{"compound": "HgBeS2", "space_group": "R3m", "method": "PET-OMAD-S (machine-learned potential)", "entropy at 298.15 K [J/(mol K)]": 119.40}
{"compound": "fluorite-type Al2Pt", "method": "DFT-PBEsol", "average linear thermal expansion coefficient at 300 K [ppm/°C]": 8.082, "mean Gruneisen parameter ⟨γ⟩ (300 K)": 1.525, "heat capacity Cp at 300 K [J/(mol K)]": 69.60, "entropy at 298.15 K [J/(mol K)]": 87.84}
{"compound": "ordered Hf0.5Ti0.5Pt", "space_group": "Amm2", "method": "DFT-r2SCAN", "distance to the convex hull [meV/atom]": 34, "crystal binding energy relative to isolated atoms [eV per atom]": 6.68, "N(EF) [per eV per atom]": 0.41, "Sommerfeld parameter γ from the bare DOS at EF [mJ/(mol K²)]": 1.96, "crystallographic density Dx [g/cm³]": 14.61, "formation energy with SOC [eV per atom]": -1.074}
{"compound": "WRhPt", "space_group": "Imm2", "method": "PBEsol+DMFT", "electronic specific heat coefficient Cel/T [mJ/(mol K²)]": 4.095}
{"compound": "WMoO4", "space_group": "Cmmm", "system": "-2.25% uniaxial strain along [001], other dimensions held", "method": "PBEsol+DMFT", "electronic specific heat coefficient Cel/T [mJ/(mol K²)]": 4.380}
{"compound": "Mn3Co20B6", "space_group": "Fm-3m", "method": "DFT-r2SCAN", "constant-pressure heat capacity at 300 K [J/(mol K)]": 652, "specific heat capacity at 300 K [J/g·K]": 0.463, "electronic heat capacity [J/(mol K)]": 17}
{"compound": "CoW", "space_group": "R-3m", "system": "(11-20) slab, 5.4 Å slab", "method": "PBEsol+DMFT", "electronic specific heat coefficient Cel/T [mJ/(mol K²)]": 11.930}
{"compound": "ordered KMg0.5Zn0.5F3", "space_group": "Fm-3m", "method": "DFT-PBEsol", "average electronic part of the relative permittivity": 2.230, "average linear thermal expansion coefficient at 300 K [ppm/°C]": 17.51, "mean Gruneisen parameter ⟨γ⟩ (300 K)": 1.430, "heat capacity Cp at 300 K [J/(mol K)]": 112.90, "entropy at 298.15 K [J/(mol K)]": 136.40, "n∞ (orientational average)": 1.493}
{"compound": "Nb3Hf2Ge4", "space_group": "P2_1/c", "method": "DFT-r2SCAN", "distance to the convex hull [meV/atom]": 0.0, "crystal binding energy relative to isolated atoms [eV per atom]": 5.97, "N(EF) [per eV per atom]": 0.34, "Sommerfeld parameter γ from the bare DOS at EF [mJ/(mol K²)]": 7.20, "crystallographic density Dx [g/cm³]": 9.87, "formation energy with SOC [eV per atom]": -0.692}
{"compound": "Nb3Se4", "space_group": "P6_3/m", "method": "DFT-r2SCAN", "SC gap [meV]": 0.72, "relative variation of the superconducting energy gap Δ [%]": 50, "λL [nm]": 150, "superconducting coherence length [nm]": 35, "phonon-enhanced Sommerfeld coefficient [mJ/(K² mol of formula units)]": 16, "N(EF) for both spins [per eV per atom]": 0.58, "experiment": "Sommerfeld coefficient 21.42 mJ/(mol K²)"}
{"compound": "Ta7Mo", "space_group": "P4/mmm", "method": "PBEsol+DMFT", "electronic specific heat coefficient Cel/T [mJ/(mol K²)]": 22.000}
{"compound": "MoW5Ta6", "space_group": "Immm", "method": "DFT-r2SCAN", "distance to the convex hull [meV/atom]": 10, "crystal binding energy relative to isolated atoms [eV per atom]": 7.88, "N(EF) [per eV per atom]": 0.75, "Sommerfeld parameter γ from the bare DOS at EF [mJ/(mol K²)]": 21.4, "crystallographic density Dx [g/cm³]": 17.35, "formation energy with SOC [eV per atom]": -0.114}
{"compound": "GaSc2N3", "space_group": "P2_1/m", "method": "DFT-r2SCAN", "lowest ω_opt(Γ) (< 0 if imaginary) [cm-1]": 103.5, "average linear thermal expansion coefficient at 300 K [ppm/°C]": 9.654, "mean Gruneisen parameter ⟨γ⟩ (300 K)": 2.106, "heat capacity Cp at 300 K [J/(mol K)]": 117.24, "entropy at 298.15 K [J/(mol K)]": 105.96}
{"compound": "NiSb2", "space_group": "Pa-3", "system": "(001) slab, 9.3 Å slab", "method": "PBEsol+DMFT", "electronic specific heat coefficient Cel/T [mJ/(mol K²)]": 2.532}
{"compound": "MoO2", "space_group": "Pa-3", "method": "PBEsol+DMFT", "electronic specific heat coefficient Cel/T [mJ/(mol K²)]": 47.88}
{"compound": "AuRu2Sc3", "space_group": "P4/mmm", "method": "PBEsol+DMFT", "remark": "doubtful: differences from other cells or methods may come from unequal k-meshes, smearings or other settings", "electronic specific heat coefficient Cel/T [mJ/(mol K²)]": 7.866}
{"compound": "Mn2ZrGeC", "space_group": "Cmcm", "method": "DFT-r2SCAN", "distance to the convex hull [meV/atom]": 132, "crystal binding energy relative to isolated atoms [eV per atom]": 5.11, "N(EF) [per eV per atom]": 0.41, "Sommerfeld parameter γ from the bare DOS at EF [mJ/(mol K²)]": 4.90, "crystallographic density Dx [g/cm³]": 6.87}
{"compound": "AuRu2Y3", "space_group": "P4/mmm", "system": "uniaxial [100] strain of +1.5%", "method": "PBEsol+DMFT", "electronic specific heat coefficient Cel/T [mJ/(mol K²)]": 9.666}
{"compound": "Al2Cs2OSe3", "space_group": "P-1", "method": "r2SCAN, harmonic", "r2SCAN ratio of the top to the bottom of the first phonon gap (1 if gapless)": 1.18, "zero-point energy (r2SCAN) [meV/atom]": 37.8, "entropy of lattice vibrations at 298 K at the r2SCAN level [J/(mol K)]": 312.8}
{"compound": "glassy In0.17As0.21Se0.56S0.06", "method": "r2SCAN+rVV10", "remark": "a learned potential made the glass", "phonon entropy Sph (T = 300 K) [k_B per atom]": 4.98, "vibrational zero-point energy [meV/atom]": 25.8}
{"compound": "Al3Rh2RuSc3", "space_group": "P-62m", "method": "DFT-r2SCAN", "distance to the convex hull [meV/atom]": 86, "crystal binding energy relative to isolated atoms [eV per atom]": 5.27, "N(EF) [per eV per atom]": 0.74, "Sommerfeld parameter γ from the bare DOS at EF [mJ/(mol K²)]": 15.75, "crystallographic density Dx [g/cm³]": 5.77}
{"compound": "NaBO2", "space_group": "R-3c", "method": "DFT-r2SCAN", "vibrational entropy S_vib at T = 50 K [J/(mol K)]": 4.8, "vibrational entropy S_vib at T = 100 K [J/(mol K)]": 19.6, "vibrational entropy S_vib at T = 200 K [J/(mol K)]": 49.2, "vibrational entropy S_vib at T = 298 K [J/(mol K)]": 72.4, "vibrational entropy S_vib at T = 600 K [J/(mol K)]": 124.4, "vibrational entropy S_vib at T = 1000 K [J/(mol K)]": 169.6, "experiment": "standard entropy 73.53 J/(mol K) (298 K)"}
{"compound": "HfTi4Sn", "space_group": "P6/mmm", "method": "DFT-r2SCAN", "distance to the convex hull [meV/atom]": 55, "crystal binding energy relative to isolated atoms [eV per atom]": 4.90, "N(EF) [per eV per atom]": 0.34, "Sommerfeld parameter γ from the bare DOS at EF [mJ/(mol K²)]": 4.86, "crystallographic density Dx [g/cm³]": 7.28, "formation energy with SOC [eV per atom]": -0.179}
{"compound": "K2CO3", "space_group": "P21/c", "method": "DFT-r2SCAN", "heat capacity at 50 K and constant volume [J/(mol K)]": 35.4, "heat capacity at 100 K and constant volume [J/(mol K)]": 72.0, "heat capacity at 200 K and constant volume [J/(mol K)]": 94.8, "heat capacity at 298 K and constant volume [J/(mol K)]": 107.4, "heat capacity at 600 K and constant volume [J/(mol K)]": 129.6, "heat capacity at 1000 K and constant volume [J/(mol K)]": 140.4, "experiment": "heat capacity 114.4 J/(mol K) (298.15 K, evaluated compilation)"}
{"compound": "Co3Ti5", "space_group": "P4/mmm", "method": "DFT-r2SCAN", "distance to the convex hull [meV/atom]": 10, "crystal binding energy relative to isolated atoms [eV per atom]": 5.00, "N(EF) [per eV per atom]": 0.65, "Sommerfeld parameter γ from the bare DOS at EF [mJ/(mol K²)]": 12.16, "crystallographic density Dx [g/cm³]": 6.09}
{"compound": "AuPdLa2", "space_group": "Amm2", "method": "DFT-r2SCAN", "distance to the convex hull [meV/atom]": 8, "crystal binding energy relative to isolated atoms [eV per atom]": 4.71, "N(EF) [per eV per atom]": 0.93, "Sommerfeld parameter γ from the bare DOS at EF [mJ/(mol K²)]": 8.76, "crystallographic density Dx [g/cm³]": 9.02, "formation energy with SOC [eV per atom]": -0.880}
{"compound": "ZnHf3N", "space_group": "Cmcm", "method": "DFT-r2SCAN", "distance to the convex hull [meV/atom]": 0.0, "crystal binding energy relative to isolated atoms [eV per atom]": 6.05, "N(EF) [per eV per atom]": 0.61, "Sommerfeld parameter γ from the bare DOS at EF [mJ/(mol K²)]": 7.25, "crystallographic density Dx [g/cm³]": 12.53, "formation energy with SOC [eV per atom]": -0.980}
{"compound": "Pt4MgSc3", "space_group": "P4/mmm", "method": "DFT-r2SCAN", "distance to the convex hull [meV/atom]": 11, "crystal binding energy relative to isolated atoms [eV per atom]": 5.78, "N(EF) [per eV per atom]": 0.49, "Sommerfeld parameter γ from the bare DOS at EF [mJ/(mol K²)]": 9.20, "crystallographic density Dx [g/cm³]": 11.34, "formation energy with SOC [eV per atom]": -1.188}
{"compound": "Sn5Ga", "space_group": "Cmmm", "method": "DFT-r2SCAN", "distance to the convex hull [meV/atom]": 224, "crystal binding energy relative to isolated atoms [eV per atom]": 2.97, "N(EF) [per eV per atom]": 0.51, "Sommerfeld parameter γ from the bare DOS at EF [mJ/(mol K²)]": 7.26, "crystallographic density Dx [g/cm³]": 7.11, "formation energy with SOC [eV per atom]": 0.229}
{"compound": "ordered Na0.5Li0.5FeP", "space_group": "P4mm", "method": "DFT-r2SCAN", "distance to the convex hull [meV/atom]": 19, "crystal binding energy relative to isolated atoms [eV per atom]": 3.65, "N(EF) [per eV per atom]": 0.08, "Sommerfeld parameter γ from the bare DOS at EF [mJ/(mol K²)]": 0.54, "crystallographic density Dx [g/cm³]": 3.55}
{"compound": "SrYB2O6", "space_group": "C2/c", "method": "DFT-r2SCAN", "distance to the convex hull [meV/atom]": 113, "crystal binding energy relative to isolated atoms [eV per atom]": 6.47, "N(EF) [per eV per atom]": 0.24, "Sommerfeld parameter γ from the bare DOS at EF [mJ/(mol K²)]": 5.6, "crystallographic density Dx [g/cm³]": 3.86}
{"compound": "AlNiY", "space_group": "P-62m", "method": "r2SCAN+DMFT at 600 K with a fixed double counting", "percentage of magnetic-ion-derived states at the poorer edge of the DMFT gap Eg, reported as 0 if Eg is zero or set by a wide band [%]": 0.00, "electronic heat capacity coefficient by DMFT [mJ/(mol K²)]": 5.91}